Calculated properties

| Compound | Symmetry | Case | Functional | Remark | Result | experiment |
|---|---|---|---|---|---|---|
| La2Ni3 | Cmce, no. 64 | uniaxially strained by -1% along [001] | DFT (PBEsol) | - | volume 18.3 Å³/atom | unstrained La2Ni3 (Cmce): volume 19.68 Å³/atom (diffraction) |
| Tl2WO3(TeO3) | P213 | - | DFT (r2SCAN) | - | density 8.20 g/cm³; energy above competing phases 46 meV/atom; cohesive energy 4.66 eV/atom | - |
| CaNiSnO(PO4)2 | Pnma | - | r²SCAN+U | - | net moment 0.00 μB/atom | - |
| Nb3Mo2Pd | P4/mmm, no. 123 | - | DFT (r2SCAN) | metallic, and in good metals electrons carry most of the heat | bulk over shear modulus 3.53; longitudinal sound speed 5.50 km/s; transverse sound speed 2.49 km/s; mean sound speed 2.81 km/s; Debye temperature 327 K; minimum lattice thermal conductivity 0.89 W/(m K) | - |
| MgPdPt2O6 | Cmmm | Pd on Pt's site | hybrid DFT (HSE06) | further charges may be stable | transition level above valence band (0/-1) 1.28 eV; transition level below conduction band (0/-1) 0.89 eV | - |
| non-crystalline Hf-Sc-O-N (cation ratio Hf:Sc = 85:15, N/(N+O) = 0.5) | - | - | r²SCAN+rVV10 | a learned potential made the glass; this method failed its lab check; its conductivities tend to be low | Allen-Feldman thermal conductivity at 300 K 0.797 W/(m K); thermal diffusivity at 300 K 0.326 mm²/s | - |
| Tb3InS6 | Pnnm, no. 58 | - | hybrid DFT (HSE06) | 4f levels left out | calculated band gap 1.78 eV | - |
| Fe4O5F3 | P1, no. 1 | - | r²SCAN+U | - | net moment 0.00 μB/atom | - |
| sodium tetratungstate | P-1, no. 2 | - | DFT (r2SCAN) | - | electrons per atom (filled shells, W 5d) 3.1; band centre from the valence band top (filled shells, W 5d) -4.24 eV; electrons per atom (filled shells, O 2p) 4.8; band centre from the valence band top (filled shells, O 2p) -2.57 eV | - |
| MgTi3Ir4 | R-3m, no. 166 | - | DFT (r2SCAN) | - | mean interband ε2 from 800 to 2500 nm 28 | - |
| CaTa6Sn6 | P6/mmm, no. 191 | - | DFT (r2SCAN) | - | unscreened plasma energy of free electrons 2.76 eV; least unscreened plasma energy over polarisations 1.94 eV; lowest plasmon 17.08 eV; sunlight absorbed by an opaque piece 45 %; daylight through a 10 nm film 27 %; width of hyperbolic range 0.00 eV | - |
| BaAgIn5 | P4/mmm, no. 123 | - | DFT (r2SCAN) | - | width of hyperbolic range 0.00 eV; mean interband ε2 from 800 to 2500 nm 52 | - |